DFT results

- BiCuO3 in Pnma: r²SCAN frequency of the strongest Raman-active phonon 614 cm^-1, Raman peak area percent (strongest line) 35, scattering efficiency of the strongest Raman line 20000 ×10⁻⁹ per cm per sr, sum of the scattering efficiencies of all Raman lines 58000 ×10⁻⁹ per cm per sr, average high-frequency dielectric constant ε$_{∞}$ 8.49
- tetragonal Sr$_{4}$GeTe$_{5}$ in I4: r²SCAN+rVV10 and r²SCAN frequency of the strongest Raman-active phonon 157 cm^-1, Raman peak area percent (strongest line) 52, scattering efficiency of the strongest Raman line 2300 ×10⁻⁹ per cm per sr, sum of the scattering efficiencies of all Raman lines 4300 ×10⁻⁹ per cm per sr, average high-frequency dielectric constant ε$_{∞}$ 6.74
- γ-lithium iodate: r²SCAN frequency of the strongest Raman-active phonon 820 cm^-1, Raman peak area percent (strongest line) 16, scattering efficiency of the strongest Raman line 230 ×10⁻⁹ per cm per sr, sum of the scattering efficiencies of all Raman lines 1400 ×10⁻⁹ per cm per sr, average high-frequency dielectric constant ε$_{∞}$ 3.17; vs observed: LiIO3 (P63): electronic permittivity 3.06 (along c, measured optical dielectric tensor)
- orthorhombic Ca$_{2}$MgWN$_{4}$ in Pmn2$_{1}$: r²SCAN frequency of the strongest Raman-active phonon 905 cm^-1, Raman peak area percent (strongest line) 16, scattering efficiency of the strongest Raman line 110 ×10⁻⁹ per cm per sr, sum of the scattering efficiencies of all Raman lines 690 ×10⁻⁹ per cm per sr, average high-frequency dielectric constant ε$_{∞}$ 4.68